[experimental] NbC (NaCl type, Fm-3m, Z = 4, powder, 301 K, X-ray diffraction): cell volume V = 89.37 Å³, or 11.17 Å³ per atom
[experimental] GdPb3 (Pm-3m, Z = 1, diffraction): cell volume V = 112.5 Å³, or 28.13 Å³ per atom
[experimental] CsErCdTe3 (Cmcm, 24 atoms per cell, 293 K, diffraction): cell volume V = 878.3 Å³, or 36.59 Å³ per atom
[experimental] K3NaFeCl6 (rinneite, R-3c, hexagonal axes, 66 atoms per cell): cell volume V = 1734 Å³, or 26.28 Å³ per atom
[experimental] LiEuPS4 (I41/acd, 112 atoms per cell, diffraction): cell volume V = 2628 Å³, or 23.47 Å³ per atom
[experimental] U2Fe2Sn (P4/mbm, Z = 2, diffraction): cell volume V = 183.4 Å³, or 18.34 Å³ per atom
[experimental] Fe2SiO4 (Pnma, 28 atoms per cell, 293 K, diffraction): cell volume V = 307 Å³, or 10.97 Å³ per atom
[experimental] Ag4P2S7 (C2/c, Z = 4, diffraction): cell volume V = 1093 Å³, or 21.02 Å³ per atom
[experimental] HgBa2Ca3Cu4O10 (P4/mmm, 20 atoms per cell): cell volume V = 282.3 Å³, or 14.12 Å³ per atom
[experimental] Ca3(PO4)2 (γ (tuite structure), R-3m, hexagonal axes, 39 atoms per cell, synthetic, made at 14 GPa, powder X-ray diffraction): cell volume V = 447.8 Å³, or 11.48 Å³ per atom
[experimental] MgTi2O5 (alloy, Cmcm, Z = 4, single-crystal X-ray diffraction): cell volume V = 365.1 Å³, or 11.41 Å³ per atom
[experimental] LaFe2Ge2 (CeAl2Ga2 type, I4/mmm, Z = 2): cell volume V = 178.7 Å³, or 17.87 Å³ per atom
[experimental] Sc2FeIr5B2 (Ti3Co5B2 type, P4/mbm, Z = 2, 298 K): cell volume V = 266 Å³, or 13.30 Å³ per atom
[experimental] FeCuO2 (R-3m, hexagonal axes, Z = 3, diffraction): cell volume V = 136.9 Å³, or 11.41 Å³ per atom
[experimental] Tm2NiAs2 (P63/mmc, Z = 2, diffraction): cell volume V = 198.5 Å³, or 19.85 Å³ per atom
[experimental] InNi2 (Ni2In type, P63/mmc, 6 atoms per cell, β form): cell volume V = 77.6 Å³, or 12.93 Å³ per atom